DFT results

We ran PBEsol on AuLi in P63/mmc and found that its lowest optical phonon at the zone centre (negative if imaginary) is 81.02 cm⁻¹. When Ta2Os3Ir3 in Cmmm is calculated with PBE, the net moment is 0.00 μB per atom. We ran PET-OMat-S (machine-learned potential) on NaLi2Bi in Fm-3m and found that its volume is 21.6 Å³ per atom. When Ac2S4Yb in I-42d is calculated with HSE06, the calculated band gap is 2.04 eV. We ran PBE+D3(BJ) on NbS4Se4TaW2 in Pm (2/2 SL) and found that its energy of formation is -0.86 eV per atom. We ran r2SCAN+rVV10 on BrCsGeI2 in Pm and found that its volume is 39.4 Å³ per atom. When AlTi (phase not stated) is measured, the resistivity is 48.5 μΩ cm (fused sample). We ran r2SCAN on L10 AlTi and found that its resistivity at 300 K is 17.1 μΩ cm. We ran r2SCAN on OsTaTcZr in F-43m and found that its resistivity at 300 K is 6.5 μΩ cm. Measurements on BN (hexagonal (h-BN), P63/mmc) find a smallest direct gap of 6.45 eV (film, doped, 300 K, photocurrent excitation spectroscopy). We ran HSE06@PBE on c-BN (-1% biaxial strain parallel to (111)) and found that its calculated smallest direct gap is 10.43 eV. We ran PBE+U on rocksalt CoO in Fm-3m and found that its net moment is 0.00 μB per atom. We ran r2SCAN on Ac2S5Zr in Pbam (remark: the crystal is unstable) and found that its energy to give off solid S is 1.82 eV per S atom. When a neutral vacant P site (3-fold site) in AlB3N2P2 in Cm (32-atom cell, chemical potentials of the pure elements) is calculated with LDA (remark: doubtful: it includes the strain energy of another functional's geometry), the defect formation energy is 2.13 eV. We ran HSE06 on rocksalt LaN and found that its calculated band gap is 0.79 eV. We ran r2SCAN+rVV10 on AsO3Sc in R-3 and found that its net moment is 0.00 μB per atom. When CaCuSb2 in P4/nmm is calculated with PBEsol, the energy of formation is -0.51 eV per atom. We ran r2SCAN on RhRu2U in P4/mmm and found that its net moment is 0.00 μB per atom. We ran r2SCAN on Co2Pt in Immm and found that its calculated band gap is 0.00 eV. When AgSn in P-3m1 is calculated with PBEsol (remark: without LO-TO splitting), the top optical phonon is 152 cm⁻¹. When HfSe2 in P-3m1 is calculated with r2SCAN, the mean electron mass is 0.49 electron masses. Measurements on H2MoO4 (phase not stated) find a density of 3.112 g/cm³. When MoO3·H2O in P21/c is calculated with r2SCAN+rVV10, the density is 3.89 g/cm³, the energy above competing phases is 0 meV/atom and the cohesive energy is 4.81 eV/atom. When CdClNZn in Pmm2 is calculated with r2SCAN, the volume is 18.7 Å³ per atom. We ran r2SCAN+rVV10 on MnNSU in P4/nmm and found that its volume is 15.2 Å³ per atom. When rocksalt ScSe ([110] axis strained uniaxially by +1.5%) is calculated with PBEsol, the density of states within about 0.2 eV of the Fermi level is 0.591 states/eV per atom, the mean Fermi velocity is 6.614 10⁵ m/s, the Drude plasma energy (mean over directions) is 6.042 eV, the resistivity times mean free path, ρλ (mean over directions) is 9.520 10⁻¹⁶ Ω m², the energy relative to the unstrained cell is 1.175 meV/atom and the uniaxial stress, positive in tension is 1.246 GPa. When a sheet of In2SeS in Cm (1 layer) is calculated with PBE+D3(BJ), the cleavage energy is 0.30 J/m².